Computed values

orthorhombic AlRh2Zn (Pmma, orthorhombic) was studied in DFT-r2SCAN, where its unscreened plasma energy of free electrons equals 5.62 eV, its least unscreened plasma energy over polarisations equals 5.30 eV, its lowest plasmon equals 19.52 eV, its plasmonic quality −ε1/ε2 at 633 nm equals 0.03, its sunlight absorbed by an opaque piece equals 42 % and its daylight through a 10 nm film equals 28 %.
In experiments on As4S3 (Pnma), the volume is 26.08 Å³/atom (diffraction). Within optB88-vdW, dimorphite (As4S3) is found to have a volume of 26.8 Å³/atom.
Within the study of a defect (r2SCAN, along one configuration coordinate), As substituting for Se (As(Se)) in monoclinic Al2Se5Zn2 (P21, monoclinic) is found to have a room-temperature width of the acceptor's emission band of 0.44 eV and a defect's Huang-Rhys factor of 23.5.
Within r2SCAN+rVV10 with HSE06 band edges, N substituting for S (N(S)) in orthorhombic Ba2BiInS5 (Cmc21, orthorhombic) (at (0, 0.04, 0.63), Wyckoff 4a) (remark: further charges may be stable) is found to have a unpaired electrons (charge 0) of 1 and a unpaired electrons (charge -1) of 0.00.
Within DFT-PBEsol, orthorhombic Li4O8SeTe (P2221, orthorhombic) is found to have a static dielectric constant of 9.7.
orthorhombic Al5BaIr2 (Immm, orthorhombic) was studied in DFT-r2SCAN, where its states at the Fermi level equals 0.39 per eV per atom.
Pd(111) on TiO2(101) (anatase structure) was studied in r2SCAN+rVV10, where its spacing equals 1.99 Å.
Within r2SCAN+rVV10, rhombohedral BCa3I3N2 (R32, rhombohedral) is found to have an electron density of states mass of 0.59 m_e, an effective density of conduction states at 300 K of 1.1e+19 per cm³, a distance to the next conduction band of 0.02 eV, a hole mass of 8.5 m_e, a hole density of states mass of 7.4 m_e and an effective density of valence states at 300 K of 5e+20 per cm³.
Within DFT-PBEsol, orthorhombic N3NbTaTi (Amm2, orthorhombic) is found to have a volume of 10.3 Å³/atom.
tetragonal CoO4Sr2 (I4/mmm, tetragonal) was studied in DFT-r2SCAN, where its magnetic moment equals 0.29 μB/atom.
Within r2SCAN+SOC, hexagonal CoNb2Ni3 (P63/mmc, hexagonal) is found to have an orbital moments (spins along c, Co) of 0.076 μB, an orbital moments (spins along a, Co) of 0.062 μB and an orbital moments (spins along a, Ni) of 0.019 μB.
Within DFT-r2SCAN, AlN (0001) contacted by Cr3Si is found to have an interface energy of 3.07 J/m².
Ta6Nb (R-3) was studied in DFT-r2SCAN, where its states at Fermi level with spin-orbit coupling equals 1.26 per eV per atom and its cohesive energy with spin-orbit coupling equals 7.35 eV/atom.
Within DFT-r2SCAN, hexagonal PdTc3 (P63/mmc, hexagonal) is found to have a states at the Fermi level of 0.39 per eV per atom.
tetragonal Cl2CuO2Sr2 (I4/mmm, tetragonal) was studied in DFT-r2SCAN, where its elastic constant (C11) equals 152 GPa, its elastic constant (C12) equals 68.9 GPa, its elastic constant (C13) equals 33.3 GPa, its elastic constant (C33) equals 58.1 GPa, its elastic constant (C44) equals 32.4 GPa and its elastic constant (C66) equals 70.5 GPa.
tetragonal GeNi5Sn (P4/mmm, tetragonal) was studied in DFT-r2SCAN, where its permittivity at 633 nm (ε1) equals -7.7 and its permittivity at 633 nm (ε2) equals 18.
monoclinic Ga6InSn2 (C2/m, monoclinic) was studied in DFT-r2SCAN, where its volume equals 23.0 Å³/atom.
Bi substituting for Se (Bi(Se)) (3-fold site) in orthorhombic Se5Ti (Cmcm, orthorhombic) (x_Bi = 5%) was studied in HSE06+D3(BJ), where its theoretical gap between filled and empty levels equals 0.000 eV.
Within DFT-r2SCAN, orthorhombic BaNb2O6 (C2221, orthorhombic) is found to have a rms displacement at 298 K (O, a) of 0.085 Å, a rms displacement at 298 K (O, b) of 0.088 Å and a rms displacement at 298 K (O, c) of 0.091 Å.
tetragonal MoNbRu (P4/nmm, tetragonal) was studied in DFT-r2SCAN, where its field gradient Vzz (Nb) equals 1.18 ×10²¹ V/m², its field gradient's asymmetry (Nb) equals 0.00, its quadrupole coupling size (Nb) equals 9.17 MHz, its highest NQR line (Nb) equals 1.53 MHz, its field gradient Vzz (Mo) equals 2.94 ×10²¹ V/m² and its field gradient's asymmetry (Mo) equals 0.00.
Within MS-PBEl, tetragonal O8ScV2Y (I-4, tetragonal) is found to have a theoretical smallest direct gap of 2.794 eV.
trigonal H6MgMnRb2 (P-3m1, trigonal) was studied in DFT-r2SCAN, where its mean Bader charge (Rb) equals 0.80 e, its mean Bader charge (Mg) equals 1.63 e, its mean Bader charge (Mn) equals 0.62 e and its mean Bader charge (H) equals -0.64 e.
tetragonal N4ScZr4 (I4/m, tetragonal) was studied in DFT-PBEsol, where its density of states within about 0.4 eV of the Fermi level equals 0.361 states/eV per atom.
N substituting for Se (N(Se)) in orthorhombic CsErSe3Zn (Cmcm, orthorhombic) (4c site (0, 0.95, 0.25), most favorable growth conditions for this defect) was studied in r2SCAN+rVV10 with HSE06 band edges (remark: further charges may be stable), where its formation energy with Fermi level at valence band top (charge +1) equals 2.86 eV, its formation energy with Fermi level at valence band top (charge 0) equals 2.26 eV and its formation energy with Fermi level at valence band top (charge -1) equals 2.69 eV.
BiCr3(BO3)4 (R32) was studied in r2SCAN+U, where its highest phonon frequency equals 1411 cm-1, its highest longitudinal phonon frequency at gamma equals 1408 cm-1, its mean phonon frequency equals 543 cm-1, its Debye temperature of the mean phonon frequency equals 1042 K, its widest phonon gap equals 196 cm-1 and its zero point energy equals 101.1 meV/atom.
The (012) surface of Ti4Ta2Nb5 (P-1) was studied in DFT-r2SCAN, where its work function equals 4.24 eV.
Within SOGGA, the tetragonal NbPdTi2 (110) surface (P4/mmm, tetragonal) (6.7 Å slab) (remark: doubtful: it includes the strain energy of another functional's geometry) is found to have a surface energy of 2.32 J/m2.
Within rMS-RPBEl, hexagonal AsMo (P-6m2, hexagonal) (-2% uniaxial strain parallel to [0001]) is found to have a volume of 15.9 Å³/atom.
Within DFT-r2SCAN, monoclinic O9P2SnSr2 (C2/c, monoclinic) is found to have a rms displacement along one axis at 298 K (Sr) of 0.097 Å, a rms displacement along one axis at 298 K (Sn) of 0.065 Å, a rms displacement along one axis at 298 K (P) of 0.069 Å and a rms displacement along one axis at 298 K (O) of 0.096 Å.
Within DFT-r2SCAN, a random alloy of Zn0.622Sn0.378S (F-43m) (remark: The cell didn't keep the structure that is given, since its atoms moved up to 2.1 Å from their sites, the atoms of one kind of site moved 0.29 Å together and it was strained by 4%, so its values are those of a distorted form) is found to have a formation energy of -0.65 eV/atom.
Within r2SCAN+SOC, monoclinic CoLa2NiRh2 (C2/m, monoclinic) (+1.6% uniaxial strain parallel to [010]) is found to have a density of states within about 0.2 eV of the Fermi level of 0.718 states/eV per atom.
Within r2SCAN+rVV10, melt-quenched amorphous Ge0.13Sb0.57Se0.3 (remark: a learned potential made the glass) is found to have a density of 5.63 g/cm³.